Simulation summary

At the GW (G0W0 from PBE) level, ScZnAlO<sub>4</sub> (space group No. 74) shows a calculated band gap of 5.27 eV.
According to GGA-PBEsol, wurtzite LiBr (pressure: 1.5 GPa) has a volume of 23.0 Å³ per atom. Experimentally, LiBr (Fm-3m) at ambient pressure has a volume of 20.81 Å³/atom (diffraction).